Q: What does DFT (r2SCAN) give for HfZrAg2Ge4 in P4mm, no. 99?
A: The CIELAB lightness is 81, the a* coordinate in CIELAB color space is 0.00, the b* coordinate in CIELAB colour space is 5 and the chroma (C*ab) is 5.

Task: estimate the DFT (r2SCAN) result for Zn2VIO7 in Pc.
Answer: volume per atom 13.0 A^3/atom
In experiments on it, the volume is 12.99 Å³/atom (293 K, diffraction).